First-principles data

| crystal | system | experiment | theory | atomic volume [Å3/atom] |
|---|---|---|---|---|
| R-diniobium pentoxide | under biaxial strain of -2% in the (010) plane | unstrained Nb2O5 (C2/m): volume = 14.64 Å³/atom (diffraction) | HSE06 | 13.5 |